The first ionization potential is 709 kJ/mol for tin, 533 kJ/mol for neodymium, 687 kJ/mol for technetium and 659 kJ/mol for titanium.